First-principles data

Task: estimate the r2SCAN result for Sr4HfO6 [R-3c].
Answer: electron mass (in the ab plane) 7.6 m_e and electron mass (along c) 0.76 m_e

Q: What does r2SCAN+U give for KFeF4 [Cmcm]?
A: The electron density of states mass is 33 m_e, the effective density of conduction states at 300 K is 4.8e+21 per cm³, the distance to the next conduction band of its spin is 0.00 eV, the hole mass is 4.7 m_e, the hole density of states mass is 6.7 m_e and the effective density of valence states at 300 K is 4.4e+20 per cm³.

Q: What does r2SCAN give for Hf3Pt12Al [P4/mmm]?
A: The wavelength (dip in reflectance) is 510 nm and the reflectance (dip in reflectance) is 54 %.

Q: What does r2SCAN+rVV10 give for Fr2Ca3I8 [C2/m]?
A: The field gradient Vzz (Fr) is -15.2 ×10²¹ V/m² and the field gradient's asymmetry (Fr) is 0.17.

Task: estimate the r2SCAN result for the (111) surface plane of Sr3YO4 [I4/mmm].
Answer: surface energy 0.53 J/m2

Q: What does HSE06 give for PdAuO2 [P2/m]?
A: The density of states within about 0.4 eV of the Fermi level is 0.146 states/eV per atom and the highest zone-centre vibration of the computed cell is 601.1 cm⁻¹.

Q: What does r2SCAN+SOC give for hole transport in Ta2Ru3Sn2 [R3m] (remark: The undoped crystal's own electrons and holes change the coefficient by 10 μV/K or more up to 10¹⁹ per cm³ at 600 K and up to 10¹⁹ at 900 K, and the second set's often at heavier doping and lower temperature too. Those values hang on the gap, and on giving electrons and holes the same relaxation time. HSE06 gives these bands a gap of 0.84 eV)?
A: The Seebeck coefficient at 600 K (doping 1e+18 per cm³) is 172 μV/K, the Seebeck coefficient at 600 K (doping 1e+19 per cm³) is 433 μV/K, the Seebeck coefficient at 600 K (doping 1e+20 per cm³) is 258 μV/K and the Seebeck coefficient at 600 K (doping 1e+21 per cm³) is 94 μV/K.

Q: What does MACE-MPA-0 (machine-learned potential) give for SrIrNiP2 [I-4m2] (remark: without LO-TO splitting)?
A: The highest zone-center phonon frequency is 311 cm-1.

Q: What does r2SCAN+rVV10 give for a-(La2O3)0.617(TiO2)0.261(Y2O3)0.122 (remark: a learned potential made the glass)?
A: The mean Born charge (La) is 4.10 e, the mean Born charge (O) is -2.58 e, the mean Born charge (Ti) is 4.19 e and the mean Born charge (Y) is 3.77 e.

Task: estimate the r2SCAN result for Cu2ZnSiSe2Te2 [Fmm2] (-1% uniaxial strain along [001]).
Answer: lowest optical phonon at the zone centre (negative if imaginary) 56.35 cm⁻¹

Task: estimate the r2SCAN result for Sn2Ge2O7 [P-1].
Answer: bulk modulus 84 GPa

Q: What does r2SCAN+rVV10 give for the orthorhombic Cu2GeTe3(010)/monoclinic TiS3(001) interface (remark: this method failed a lab check: work of separation)?
A: The work of separation is 0.27 J/m².

Task: estimate the r2SCAN result for h-ScRuSi.
Answer: rms displacement along one axis at 298 K (Sc) 0.067 Å, rms displacement along one axis at 298 K (Ru) 0.056 Å and rms displacement along one axis at 298 K (Si) 0.069 Å

Task: estimate the HSE06 result for Ti(SeO3)2 [Pa-3].
Answer: calculated band gap 4.33 eV

Task: estimate the r2SCAN result for TlGdMo2O8 [P-3m1].
Answer: Curie Weiss temperature -1.3 K

Q: What does r2SCAN give for CaAuP [P63/mmc]?
A: The calculated band gap is 0.00 eV.

Q: What does r2SCAN give for Mg3PdPt2 [Cmmm]?
A: The plasma frequency is 6.40 eV, the rms Fermi velocity is 11.1 ×10⁵ m/s, the resistivity times mean free path is 13.7 ×10⁻¹⁶ Ω m², the lowest plasma frequency is 5.85 eV, the highest plasma frequency is 7.38 eV and the resistivity times mean free path along best axis is 10.3 ×10⁻¹⁶ Ω m².

Task: estimate the r2SCAN result for Y3MgAl [P42nm] (wavelength: 555, thickness: 200).
Answer: least plasma energy over polarisations 0.91 eV, ratio of the second-greatest to the greatest of the three principal plasma energies 0.65, reflectance at 555 nm 46 %, plasmonic quality −ε1/ε2 at 555 nm 0.11, lightness L* 74.2 and redness a* 3

Task: estimate the r2SCAN result for Ti2Co2Ga [Immm].
Answer: states at the Fermi level 0.58 per eV per atom

Q: What does LDA give for L10 TiAl (+4.5% shear, axes [110] and [001])?
A: The calculated band gap is 0.00 eV.
As measured, unstrained TiAl (phase not stated) has a band gap of 0 eV (metallic, no gap).

Q: What does r2SCAN give for ZnGe(SO4)3 [R3c]?
A: The hole mass (in the ab plane) is 31 m_e and the hole mass (along c) is 11 m_e.

Task: estimate the r2SCAN result for CaPtSi [P21/c].
Answer: field gradient Vzz (Ca) -1.30 ×10²¹ V/m², field gradient's asymmetry (Ca) 0.44, quadrupole coupling size (Ca) 1.28 MHz, highest NQR line (Ca) 0.269 MHz, field gradient Vzz (Si) -3.21 ×10²¹ V/m² and field gradient's asymmetry (Si) 0.74

Q: What does r2SCAN give for FeB [Pnma]?
A: The net magnetic moment is 0.89 μB/atom.
Experimentally, it has a saturation moment per atom of 0.56 μB (extrapolated to 0 K).

Q: What does PET-MAD-S 1.6 (machine-learned potential) give for Lu2O3 [R-3c]?
A: The volume is 13.5 Å³/atom.
Experiment gives Lu2O3 (I213) a volume of 14.02 Å³/atom (diffraction).